Calculated properties

Crystal	Space group	Method	Result	experimental value
SnBr2	P63/m	r2SCAN+rVV10	shear modulus 10.1 GPa; Young modulus 24.8 GPa; transverse contraction ratio 0.23; theoretical density 4.85 g/cm^3; inverse volume compressibility 14.5 GPa; elastic anisotropy index Aᵁ 0.76	SnBr2 (Pnma): density 4.923 g/cm³
Ge1 N2 O1 Si1	P21	DFT-r2SCAN	shear modulus 81.7 GPa; Young modulus 194 GPa; transverse contraction ratio 0.19; theoretical density 3.75 g/cm^3; inverse volume compressibility 103 GPa; elastic anisotropy index Aᵁ 0.76	-
Li2O2	C2/m	DFT-r2SCAN	shear modulus 38.1 GPa; Young modulus 97.3 GPa; transverse contraction ratio 0.28; theoretical density 2.17 g/cm^3; inverse volume compressibility 72.6 GPa; elastic anisotropy index Aᵁ 1.0	Li2O2 (P63/mmc): density 2.31 g/cm³, bulk modulus 94.77 GPa (powder, synchrotron XRD in a diamond anvil cell to 57 GPa)
Ba6 H1 O1 Rb2 Sb5	I4/mcm	DFT-r2SCAN	shear modulus 16 GPa; Young modulus 40 GPa	-
Ge3 Pd1 Sr3	C2/m	r2SCAN+rVV10	shear modulus 30 GPa; Young modulus 74 GPa	-
Ca5Cu2Au	I4/mcm	DFT-r2SCAN	shear modulus 15.5 GPa; Young modulus 40.7 GPa; transverse contraction ratio 0.32; theoretical density 4.05 g/cm^3; inverse volume compressibility 36.8 GPa; elastic anisotropy index Aᵁ 0.25	-
Mn1 Pt1	P4/mmm	DFT-r2SCAN	shear modulus 95 GPa; Young modulus 242 GPa	-
Al3 Pt1 Zr3	Cmcm	DFT-r2SCAN	shear modulus 64.6 GPa; Young modulus 166 GPa; transverse contraction ratio 0.29; theoretical density 6.93 g/cm^3; inverse volume compressibility 129 GPa; elastic anisotropy index Aᵁ 2.2	-
Au1 S2 Y1	P63/mmc	DFT-r2SCAN	shear modulus 11 GPa; Young modulus 31 GPa	-
N1 Pd1 Ti3	Imma	DFT-r2SCAN	shear modulus 84.1 GPa; Young modulus 221 GPa; transverse contraction ratio 0.31; theoretical density 6.41 g/cm^3; inverse volume compressibility 196 GPa	-
SrSe3	Pc	r2SCAN+rVV10	shear modulus 14.0 GPa; Young modulus 36.9 GPa; transverse contraction ratio 0.32; theoretical density 4.77 g/cm^3; inverse volume compressibility 34.0 GPa; elastic anisotropy index Aᵁ 0.76	-
CaSn2O5	Cmcm	DFT-r2SCAN	shear modulus 48.8 GPa; Young modulus 131 GPa; transverse contraction ratio 0.35; theoretical density 5.21 g/cm^3; inverse volume compressibility 142 GPa; elastic anisotropy index Aᵁ 0.98	-
Ir2 Si1	R-3m	DFT-r2SCAN	shear modulus 70 GPa; Young modulus 192 GPa	-
face-centered cubic Co	-	DFT-r2SCAN	shear modulus 107 GPa; Young modulus 276 GPa	Young's modulus 199.7 GPa (β (fcc), 298 K); Co (P63/mmc): shear modulus 80 GPa (298 K)
Ag5 F2 Pd1 Pt4	P-3m1	DFT-r2SCAN	shear modulus 39 GPa; Young modulus 107 GPa	-
pyrite-type PtSb2	Pa-3	r2SCAN+rVV10	shear modulus 72.6 GPa; Young modulus 182 GPa	-
MnFe5	Cmmm	DFT-r2SCAN	shear modulus 63.3 GPa; Young modulus 167 GPa; transverse contraction ratio 0.31; theoretical density 7.53 g/cm^3; inverse volume compressibility 149 GPa; elastic anisotropy index Aᵁ 3.3	-
Sr4Ag2Mn3O8Se2	I4/mmm	DFT-r2SCAN	shear modulus 53.7 GPa; Young modulus 137 GPa; transverse contraction ratio 0.28; theoretical density 6.04 g/cm^3; inverse volume compressibility 102 GPa; elastic anisotropy index Aᵁ 0.60	-
O1 Sc2 Sn2 Sr2	I4/mmm	r2SCAN+rVV10	shear modulus 41 GPa; Young modulus 100 GPa	-
Zr4Cu2N	Fd-3m	DFT-r2SCAN	shear modulus 64 GPa; Young modulus 168 GPa	-
Hf2GaSi	Amm2	DFT-r2SCAN	shear modulus 89 GPa; Young modulus 223 GPa	-
Fe1 Ge1 Hf1 Ru1	F-43m	DFT-r2SCAN	shear modulus 110 GPa; Young modulus 283 GPa; transverse contraction ratio 0.29; theoretical density 12 g/cm^3; inverse volume compressibility 220 GPa; elastic anisotropy index Aᵁ 0.02	-
As1 Br5 Ca4	C2/m	r2SCAN+rVV10	shear modulus 15.6 GPa; Young modulus 38.8 GPa; transverse contraction ratio 0.25; theoretical density 3.45 g/cm^3; inverse volume compressibility 24.7 GPa; elastic anisotropy index Aᵁ 1.0	-
C20H18N2O6	P-1	r2SCAN+rVV10	shear modulus 7.2 GPa; Young modulus 18.5 GPa; transverse contraction ratio 0.29; theoretical density 1.56 g/cm^3; inverse volume compressibility 13.4 GPa; elastic anisotropy index Aᵁ 5.8	-
La1 Mn4 Si2	Cmmm	DFT-r2SCAN	shear modulus 65 GPa; Young modulus 155 GPa	-
Ga1 O8 Se2 Tl1	C2/m	DFT-r2SCAN	shear modulus 22.0 GPa; Young modulus 55.4 GPa; transverse contraction ratio 0.26; theoretical density 5.09 g/cm^3; inverse volume compressibility 30.4 GPa; elastic anisotropy index Aᵁ 1.8	-
ZnC6H2O4N2·2H2O	P-1	r2SCAN+rVV10	shear modulus 15.3 GPa; Young modulus 39.7 GPa; transverse contraction ratio 0.30; theoretical density 2.32 g/cm^3; inverse volume compressibility 19.1 GPa; elastic anisotropy index Aᵁ 6.5	-
α-VTeO4	-	r2SCAN+U+rVV10	shear modulus 32.9 GPa; Young modulus 79.9 GPa; transverse contraction ratio 0.21; theoretical density 5.19 g/cm^3; inverse volume compressibility 37.3 GPa; elastic anisotropy index Aᵁ 4.3	-
Ba1 Bi4 Li2 O12	C2/m	r2SCAN+rVV10	shear modulus 36 GPa; Young modulus 93 GPa	-
N3 Sc1 Y2	P-3m1	DFT-r2SCAN	shear modulus 134 GPa; Young modulus 322 GPa	-
BaRhCd	Pnma	DFT-r2SCAN	shear modulus 19 GPa; Young modulus 51 GPa	-
As1 O5 P1	P212121	DFT-r2SCAN	shear modulus 76 GPa; Young modulus 189 GPa	-